First-principles data

- orthorhombic CaZrO3 [Pnma]: DFT-r2SCAN fully quasi-harmonic mean linear thermal expansivity at T = 300 K computed with r2SCAN 8.9 ×10⁻⁶ K⁻¹, fraction of the positive contribution to thermal expansion canceled by modes with negative Grüneisen parameters at 300 K (r2SCAN) 0.00 %; vs lab value: linear thermal expansion coefficient = 10.4 10⁻⁶/K (298 to 1675 K, high-temperature X-ray diffraction)
- zinc-blende MnSe [F-43m]: DFT-r2SCAN fully quasi-harmonic mean linear thermal expansivity at T = 300 K computed with r2SCAN 3.1 ×10⁻⁶ K⁻¹, fraction of the positive contribution to thermal expansion canceled by modes with negative Grüneisen parameters at 300 K (r2SCAN) 68 %